Formula  Space group  System  Functional  Remark  Result  lab value
monoclinic TiHfO4  P2/c  native hafnium interstitial  r2SCAN with HSE06 band edges  -  unpaired electrons (charge +4) 0.00; unpaired electrons (charge +3) 1; unpaired electrons (charge +2) 0.00; unpaired electrons (charge +1) 1; unpaired electrons (charge 0) 0.00  -
SrNiCoSn2  P4/nmm  -0.5% biaxial strain in the (001) plane  DFT (r2SCAN)  -  density of states within about 0.2 eV of the Fermi level 0.854 states/eV per atom; energy relative to the unstrained cell 0.365 meV/atom; mean in-plane stress, positive in tension -0.435 GPa  -
tetragonal Pt9Rh2Co  P4/mmm  -  DFT (r2SCAN)  -  states at the Fermi level per eV per atom of its element (Co 3d) 0.67; states at the Fermi level per eV per atom of its element (Rh 4d) 1.90; states at the Fermi level per eV per atom of its element (Pt 5d) 1.17  -
hexagonal PtErAs  P6_3/mmc  -  DFT (r2SCAN)  -  bulk modulus 127 GPa  -
Fm-3m LiI(100) on I-42d CuInTe2(110)  -  -  r2SCAN+rVV10 with HSE06 band edges  -  valence offset (film less substrate) -1.73 eV; conduction offset (film less substrate) 2.40 eV  -
monoclinic Sc2MgSe2Te2  C2  -  DFT (r2SCAN)  doubtful  hole mass (harmonic mean over directions) 1.754 m_e  -
CaO2H2-II  -  -  DFT (r2SCAN)  without LO-TO splitting  top optical phonon 3740 cm-1  CaO2H2 (P-3m1): highest zone-centre phonon = 3620 cm⁻¹ (Raman spectroscopy)
rhombohedral VCuS2  R3m  -  DFT (r2SCAN)  With all its spins parallel, the crystal lies 75 meV per spin above this order in r2SCAN, which is far less than in the model. So its spins don't follow the model, and none of these values can be relied on  Curie Weiss temperature -1410 K  -